Q: What does r2SCAN give for ZrGe7 (space group P2/c)?
A: The volume is 21.5 A^3/atom.

Q: What does PBEsol give for tetragonal Zr2Ta2GeSi (space group No. 99)?
A: The lowest optical phonon frequency at Γ (imaginary shown as negative) is 57.43 1/cm.

Q: What does the Bethe-Salpeter equation (on r²SCAN's bands) give for tetragonal barium bismuth niobate (space group No. 139)?
A: The lowest singlet exciton binding energy from the Bethe–Salpeter equation is 0.211 eV and the energy of the first non-dark singlet exciton relative to the lowest singlet is 0.000 meV.

Q: What does PBE give for orthorhombic Fe2BaSe3 (space group No. 62)?
A: The formation energy is -0.87 eV per atom.

Task: estimate the r²SCAN+U result for orthorhombic NiNa2O2 (space group No. 36).
Answer: vibrational contribution to the free energy at 50 K 58 meV per atom, vibrational contribution to the free energy at 100 K 57 meV per atom, vibrational contribution to the free energy at 200 K 47 meV per atom, vibrational contribution to the free energy at 298 K 30 meV per atom, vibrational contribution to the free energy at 600 K -62 meV per atom and vibrational contribution to the free energy at 1000 K -240 meV per atom

Q: What does B3LYP give for Sr2SnSe5 (space group P21212)?
A: The volume is 29.5 A^3/atom.
Measurements on it find a volume of 26.99 Å³/atom (293 K, diffraction).

Task: estimate the SOGGA result for Cu incorporated on the Pd sublattice (CuPd) (next to 8 Pd and 4 Te) in monoclinic Au2Pd5Te (space group No. 12) (1 in 20).
Answer: density of electronic states g(E) within roughly 0.4 eV on either side of the Fermi level 0.582 states/eV per atom

Task: estimate the LDA result for orthorhombic B4P3N (space group No. 44) (remark: doubtful: the cell and its end members may not have kept one structure).
Answer: enthalpy of mixing ΔH_mix from the Fmm2 end members BN and BP 172.9 meV per atom

Task: estimate the PBEsol result for tetragonal Al2Ta5W (space group No. 115).
Answer: volume 16.7 A^3/atom

Q: What does r2SCAN give for orthorhombic Ta2ZrC2 (space group No. 71)?
A: The lowest optical phonon frequency at Γ (imaginary shown as negative) is 152.1 1/cm.

Q: What does r2SCAN give for triclinic ReInSr2N4 (space group No. 2)?
A: The mh* at 14° from [110] is 0.65 m_0, the mh* at 16° from [101] is 1.9 m_0 and the mh* at 22° from [1−1−1] is 5.2 m_0.

Task: estimate the r2SCAN result for Sc5SnSi2 (space group I4/mcm).
Answer: ⟨V_Bader⟩(Sc) 13.8 Å^3, ⟨V_Bader⟩(Sn) 40.9 Å^3 and ⟨V_Bader⟩(Si) 28.7 Å^3

Task: estimate the r²SCAN+D4 result for trigonal Bi4Pt3 (space group No. 164).
Answer: net magnetization 0.00 μB per atom

Q: What does r2SCAN give for orthorhombic Al2ZnSr2 (space group No. 71)?
A: The volume is 27.0 A^3/atom.

Q: What does MACE-MPA-0 (machine-learned potential) give for orthorhombic RuNb11 (space group No. 71)?
A: The lowest optical phonon frequency at Γ (imaginary shown as negative) is 112.7 1/cm.

Task: estimate the r²SCANh result for triclinic Pt2SnZrSe8 (space group No. 1) (-2% biaxial strain in the (001) plane).
Answer: calculated min. direct gap 1.450 eV

Task: estimate the r2SCAN result for a neutral P antisite on the As site (PAs) in hexagonal NiZr2AsP (space group No. 194) (30-atom cell, from the pure elements).
Answer: defect formation energy -0.58 eV

Task: estimate the r²SCAN+rVV10 result for a P42/mnm TaO2(100)/P-3m1 HfS2(0001) junction.
Answer: shortest interatomic distance across the interface 2.92 angstrom and interface dipole Δ -0.35 eV

Task: estimate the r²SCAN+rVV10 with HSE06 band edges result for P63mc GaN(11-20) grown on Fd-3m C(100) (remark: this method missed its lab check).
Answer: barrier height for electrons going from the substrate to the film -3.53 eV
In experiments on C on GaN, the Schottky barrier for electrons is 1.24 eV (graphene contact).

Q: What does HSE06 give for tetragonal TiCu2Ag2Te4 (space group No. 121) (-0.75% biaxial strain in the (001) plane)?
A: The lowest optical phonon frequency at Γ (imaginary shown as negative) is 43.40 1/cm.

Q: What does r²SCAN+rVV10 give for Ca(111) on Sc2O3(110) (remark: this method failed a lab check: a work of adhesion's change between two substrates)?
A: The reversible work per unit area to separate the interface into two free surfaces is 1.17 J m⁻².

Task: estimate the r2SCAN result for a disordered solid solution of CdGe0.875Si0.125P2 (space group No. 122).
Answer: volume 22.3 A^3/atom

Task: estimate the r²SCAN+rVV10 result for monoclinic IrAgBr6 (space group No. 12).
Answer: hyperbolic spectral bandwidth Δ(ħω) 0.46 eV and mean ε2 over 800–2500 nm (interband only, no Drude term) 7.5

Task: estimate the r2SCAN result for tetragonal Zn2Ag3F7 (space group No. 139).
Answer: energy above the ground-state hull 37 meV per atom, cohesive energy of the solid 3.32 eV per atom and density 6.15 g/cm³